Simulation summary

Task: estimate the HSE06 result for Al3 Pd7 in C2/m.
Answer: formation energy from the elements -0.94 eV/atom

Task: estimate the HSE06 result for Tl2TiO5 in Pbam.
Answer: formation energy from the elements -1.57 eV/atom

Q: What does r2SCAN+U give for Fe1 H2 Na2 O6 P2 in Pnma?
A: The formation energy from the elements is -1.95 eV/atom.

Task: estimate the PBEsol result for Mn2Hg2SeTe3 in P3m1.
Answer: formation energy from the elements -0.01 eV/atom

Q: What does SOGGA give for ordered In0.6Ga0.4As0.6Sb0.4 in Imm2 (remark: doubtful: it includes the strain energy of another functional's geometry)?
A: The formation energy from the elements is -0.09 eV/atom.

Q: What does r2SCAN+rVV10 give for SrC in C2/m?
A: The formation energy from the elements is -0.09 eV/atom.

In experiments on Nb2O5 (phase not stated), the formation enthalpy is -1901 kJ/mol (298 K).
Task: estimate the r²SCAN result for Nb2O5 (niobium(V) oxide) in C2.
Answer: formation energy from the elements -2.54 eV/atom

When Ga3 Hf5 (P63/mcm) is measured, the formation enthalpy is -360 kJ/mol (by direct synthesis calorimetry).
Task: estimate the r²SCAN result for Ga3 Hf5 in I4/mcm.
Answer: formation energy from the elements -0.45 eV/atom

Q: What does r²SCAN give for Fe6 Sb1 Y12 in Im-3?
A: The formation energy from the elements is -0.07 eV/atom.

Task: estimate the r²SCAN result for Pd1 Sn1 Zr4 in P4/mcc.
Answer: formation energy from the elements -0.45 eV/atom

Task: estimate the r²SCAN result for Na3N (sodium nitride) in Pnma.
Answer: formation energy from the elements 0.22 eV/atom

Task: estimate the r2SCAN+U+rVV10 result for Cu(BF4)2 (copper fluoroborate) in C2/m.
Answer: formation energy from the elements -2.67 eV/atom